First-principles data

- Ge₃P₂ (C2/m): DFT (r2SCAN) total magnetic moment per atom 0.00 μ_B/atom
- LaNiBC (P4/nmm): DFT (r2SCAN) density ρ 6.60 g cm⁻³, ΔE vs. competing phases 59 meV per atom, atomization energy per atom 5.99 eV/atom, N(EF) 0.24 per eV per atom
- half-Heusler HfPtGe (F-43m), +2.4% uniaxial strain along [001]: GW (G₀W₀@PBEsol) theoretical band gap 1.36 eV
- tetragonal BaCN₂: r2SCAN+rVV10 mean refractive index change per unit pressure 7.05 10⁻³ per GPa, max. stress optical coefficient (SOC) 3.4 per TPa, highest AO figure of merit for longitudinal acoustic waves 3.02 10⁻¹⁵ s³/kg, maximum Brillouin figure of merit n⁷p²/(ρv) 140.5 10⁻⁹ m² s/kg
- Li₂GeTe₃ (Cmc2₁): hybrid DFT (HSE06) total magnetic moment per atom 0.00 μ_B/atom
- Ru₂CuAl intermetallic (I-4m2): DFT-PBEsol softest optical mode frequency at q = 0 (negative if unstable) 158.2 cm-1, ρab (phonon-limited, 300 K) 58.53 μΩ-cm, ρc (phonon-limited, 300 K) 73.80 μΩ-cm, λep 0.938, electron mean free path at 300 K 1.624 nm
- CaReO₃ (calcium rhenium oxide) (P-1): DFT (r2SCAN) average volume per atom 12.4 Å³/atom
- vacancy-ordered double perovskite Cs₂ZrBr₆: DFT (r2SCAN) largest principal effective mass of holes 1.69 m_e, energy separation between the highest and second-highest valence bands at the VBM k-point 0.00 eV, minimum energy separation to the next conduction band for states near the CBM 0.00 eV, minimum splitting between the top two valence bands near the VBM 0.00 eV, energy separation between the CBM and the opposite-spin conduction band edge 0.00 eV, energy separation between the VBM and the opposite-spin valence band edge 0.00 eV
- CrB-type CaSi: r2SCAN+rVV10 formation enthalpy -0.62 eV/atom; vs experimental value: formation enthalpy -99.2 kJ/mol (at 298 K, from vapour pressures by Knudsen effusion)
- zincblende GaN (F-43m): DFT-PBEsol shear modulus (VRH average) 106.4 GPa, Hill-averaged Young's modulus 268.5 GPa, stiffness matrix element C11 270.1 GPa, stiffness matrix element C12 146.8 GPa, stiffness matrix element C44 153.3 GPa, max. Γ phonon freq. (computed cell) 667.8 cm-1; vs experimental value: C11 285 GPa (4.7 K, picosecond acoustics); GaN (F-43m): Young's modulus 293 GPa (film, Berkovich nanoindentation), C12 149 GPa (film, 515 nm, 295 K, surface Brillouin scattering), C44 157.7 GPa (film, 515 nm, 295 K, surface Brillouin scattering); GaN (hexagonal, P63mc): shear modulus 121 GPa (Voigt average of measured single-crystal stiffnesses)
- GeS (R3m): r2SCAN+rVV10 formation enthalpy -0.20 eV/atom; vs experimental value: GeS (orthorhombic, Pnma): formation enthalpy -69 kJ/mol
- ordered InAs₀.₅P₀.₅ (P3m1): a calculation of effective masses (r2SCAN on HSE06+D3's structure, without spin-orbit coupling) avg. mh* 0.71 m_e, electron DOS mass 0.06 m_e, electron effective mass in the lightest direction 0.06 m_e, effective electron mass mn* in the direction of largest mass 0.07 m_e, energy separation to the next conduction band at the CBM 0.42 eV, valence-band DOS effective mass 1.30 m_e
- FeSi (iron silicide) (I-4m2): DFT (r2SCAN) largest atomic magnetic moment 2.45 μ_B, saturation magnetization 0.00 T, absolute spin polarisation at the Fermi level 0.0 %, energetic preference for ferromagnetism over the lowest-lying alternative ordering -34 meV per magnetic atom; vs experimental value: FeSi (phase not stated): saturation moment per atom 0.1 μB (5 K, disordered alloy, per Fe atom, magnetisation measurements)
- EuIrZn₂Sb (europium iridium zinc antimonide) (I4mm): DFT (r2SCAN) formation enthalpy -0.48 eV/atom
- MgAl₂H₈ (magnesium aluminum hydride) (P1): vdW-DF-cx ΔE vs. competing phases 70 meV per atom
- Mg₂Al₂Se₅ (magnesium aluminum selenide) (P-3m1): hybrid DFT (HSE06) formation enthalpy -1.18 eV/atom
- ordered Zn₀.₇₅Cd₀.₂₅As₂ (C222), neutral Cd_Zn (site 2 of 2), 24-site supercell: PBE0 theoretical largest energy gap near the Fermi level 1.661 eV, theoretical energy separation between the highest filled and lowest empty states 1.661 eV
- monoclinic Ga₂O₃(100) slab, film 11.9 angstroms in thickness: DFT (r2SCAN) surface electron affinity χ 4.45 eV; vs experimental value: surface electron affinity 4 eV (single crystal, (100) face, photoemission spectroscopy)
- In₂AlPAs₂ (I-4m2): r2SCAN+D3(BJ) average volume per atom 25.2 Å³/atom
- Ca₃Au₂Zn₂P₄ (calcium gold zinc phosphide) (P-3m1): r2SCAN+rVV10 density ρ 5.82 g cm⁻³, ΔE vs. competing phases 22 meV per atom, atomization energy per atom 3.80 eV/atom, N(EF) 0.07 per eV per atom
- NaO₃Br (R3m): DFT-PBE reciprocal of the direction-averaged inverse hole effective mass 1.021 m_e
- matlockite-type BaFBr (P4/nmm): DFT-PBE low-frequency dielectric constant 10.2
- BaB₂O₄ (C2/c): DFT (r2SCAN) theoretical minimum direct band gap 5.26 eV
- ordered Sb₂S₁.₅Te₁.₅ (Cm), two-dimensional structure, 2 monolayers: PET-OMat-S+D3(BJ) (machine-learned potential) energy of cleavage 0.42 J/m²
- RuIrZn₂ intermetallic (Fm-3m): DFT (r2SCAN) shear modulus G 54 GPa, elastic modulus 149 GPa
- Rh₂O₃ (rhodium oxide) (R-3c): DFT (r2SCAN) high-frequency dielectric constant ε∞ (r2SCAN) 14.22
- Ti2CuH2 (I4/mmm): DFT (r2SCAN) average volume per atom 10.0 Å³/atom
- Ag₃BiS₃ (silver bismuth sulfide) (R-3): r2SCAN+D4 average volume per atom 24.2 Å³/atom
- ordered Sc₀.₂₅In₀.₇₅N (P3m1): LDA+SOC theoretical band gap 0.62 eV
- ordered Sr₀.₅Ca₀.₅WO₄ (I-4): DFT-PBE theoretical band gap 4.21 eV
- AgVF₆ (silver vanadium fluoride) (P312), element: Li: the filling of voids (a learned potential's choice of filling) incorporated Li content x (atoms/f.u.) 1
- ZrCuSi (P4/nmm): DFT (r2SCAN) total magnetic moment per atom 0.00 μ_B/atom